First-principles data

- tetragonal O<sub>8</sub>Rb<sub>2</sub>V<sub>3</sub> (space group P4bm, No. 100): r2SCAN+U V<sub>zz</sub>(Rb) -3.47 ×10²¹ V/m², EFG asymmetry parameter η at the Rb site 0.01, abs(C<sub>Q</sub>) for Rb 11.2 MHz, highest-frequency Rb NQR line 5.59 MHz
- TiRh5 (space group Cmmm), Mn substituting for Ti, 1 in 6: r2SCAN D(E) averaged from about 0.4 eV below to about 0.4 eV above E<sub>F</sub> 1.011 states/eV per atom, spin polarization near the Fermi level 4.39 %, M<sub>tot</sub> per cell 2.667 Bohr magnetons, maximum spin magnetic moment on a single atom 3.858 Bohr magnetons
- monoclinic ordered Ga<sub>0.2</sub>In<sub>0.8</sub>As (space group Cm, No. 8): PBEsol highest phonon frequency at q = 0 for the cell used in the calculation 242.7 1/cm
- hexagonal GeSb2Te4 (space group R-3m), holes: HSE06 + SOC Seebeck coefficient at room temperature and a carrier concentration of 1e+18 cm⁻³ 233 μV K⁻¹, Seebeck coefficient at room temperature and a carrier concentration of 1e+19 cm⁻³ 136 μV K⁻¹, Seebeck coefficient at room temperature and a carrier concentration of 1e+20 cm⁻³ 105 μV K⁻¹, Seebeck coefficient at room temperature and a carrier concentration of 1e+21 cm⁻³ 33 μV K⁻¹
- Au5SbS4 (space group Cm): r2SCAN+rVV10 total magnetic moment per atom 0.0 μB/atom
- tetragonal AlHf<sub>10</sub>NbSb<sub>4</sub> (space group I422, No. 97): r2SCAN density of states at the Fermi level with spin-orbit coupling 0.77 per eV per atom
- orthorhombic Ge<sub>4</sub>Li<sub>4</sub>Sm<sub>3</sub> (space group Immm, No. 71): r2SCAN imaginary part of the interband dielectric function at 3 eV 14, imaginary part of the interband dielectric function at 5 eV 9.5
- trigonal SiO<sub>2</sub> (10-10)/B3 BeTe (110) junction: r2SCAN+rVV10 shortest distance across the interface 1.46 angstrom
- Nb<sub>3</sub>Pb/H-terminated diamond (110): r2SCAN interfacial energy per unit area (γ<sub>int</sub>) 0.37 J/m2
- tetragonal chromium(III) nitride (space group I4/mmm, No. 139), -2% biaxial strain in the (110) plane: PBEsol total magnetic moment per atom 0.0 μB/atom
- stage-1 rubidium graphite: r2SCAN + SOC (remark: The undoped crystal's own electrons and holes change the coefficient by 10 μV/K or more up to 10²¹ per cm³ at 300 K, up to 10²¹ at 600 K and up to 10²¹ at 900 K, and the second set's often at heavier doping and lower temperature too. Those values, of which some even have their sign reversed, hang on the overlap, and on giving electrons and holes the same relaxation time. r2SCAN can close a real gap. HSE06 gives these bands no gap) intrinsic conductivity per unit relaxation time (σ/τ) at room temperature 320 ×10¹⁸ per Ω m s, intrinsic conductivity per unit relaxation time (σ/τ) at T = 600 K 320 ×10¹⁸ per Ω m s, intrinsic conductivity per unit relaxation time (σ/τ) at T = 900 K 320 ×10¹⁸ per Ω m s
- (110) tetragonal MnTa<sub>4</sub>W surface (space group P4/mmm, No. 123), MnTa4W termination above MnTa4W: r2SCAN directionally averaged tensile surface stress 3.7 N/m
- monoclinic Dy<sub>2</sub>O<sub>6</sub>Rb<sub>3</sub>Tb (space group C2/m, No. 12): r2SCAN electron effective mass for density of states calculations 1.3 m_e, 300 K effective density of conduction-band states N<sub>C</sub> 3.8e+19 per cm³, energy offset of the second conduction band from the first 0.89 eV, hole effective mass m<sub>h</sub>* 2.3 m_e, m*<sub>DOS</sub>,h 6.7 m_e, N<sub>v</sub> at room temperature 4.3e+20 per cm³
- rhombohedral AgF<sub>6</sub>Nb (space group R-3, No. 148): r2SCAN E_above_hull 5 meV/atom, E<sub>coh</sub> 4.68 eV/atom, D<sub>calc</sub> 4.07 g/cc
- Ba6Ni5S15 (space group R32): PBEsol E<sub>f</sub> -1.1 eV/atom
- monoclinic BCuS<sub>2</sub> (space group P2<sub>1</sub>, No. 4), +0.75% uniaxial strain along [001]: PBEsol+D3 theoretical bandgap energy 1.2 eV [expt.: BCuS2 (I-42d): optical gap 3.61 eV (at an unstated temperature, by diffuse reflectance, on a powder)]
- monoclinic AlCa<sub>3</sub>Ga<sub>3</sub> (space group C2/m, No. 12): r2SCAN real dielectric function ε<sub>1</sub>(633 nm) -1.1, imaginary part of the dielectric function at 633 nm 18
- tetragonal FePtSb<sub>2</sub>Ti<sub>2</sub> (space group I-42d, No. 122): r2SCAN basal-plane hole effective mass 1.4 m_e, effective mass of holes in the c direction 3.4 m_e
- NaLiPb2Cl6 (space group R3): r2SCAN+rVV10 E_above_hull 44 meV/atom, E<sub>coh</sub> 3.37 eV/atom, D<sub>calc</sub> 4.24 g/cc, formation enthalpy with spin-orbit coupling -1.626 eV/atom
- tetragonal Al<sub>2</sub>Th<sub>3</sub> (space group P4/mbm, No. 127): r2SCAN 6d-projected local density of states at the Fermi level per eV per thorium atom 1.20, 5f-projected local density of states at the Fermi level per eV per thorium atom 0.35, 3p-projected local density of states at the Fermi level per eV per aluminum atom 0.55
- Ti14W4B4C17 (space group R-3m): r2SCAN shear modulus of elasticity 203 GPa, Young's modulus 493 GPa
- AlAs0.969N0.031 (space group F-43m), random alloy: HSE06 theoretical energy gap including spin-orbit interaction 1.93 eV, theoretical band gap bowing parameter 5.11 eV, bowing parameter b (with SOC) 5.03 eV
- orthorhombic Ba<sub>4</sub>BiOTe (space group Cmcm, No. 63): r2SCAN+rVV10 400–700 nm absorption cross section per volume of a sphere in water in the small-particle limit 10 μm²/μm³, 700–1350 nm absorption cross section per volume of a sphere in water in the small-particle limit 7.3 μm²/μm³
- CuHfSnS4 (space group Imma): r2SCAN 400–700 nm absorption cross section per volume of a sphere in water in the small-particle limit 11 μm²/μm³, 700–1350 nm absorption cross section per volume of a sphere in water in the small-particle limit 3.3 μm²/μm³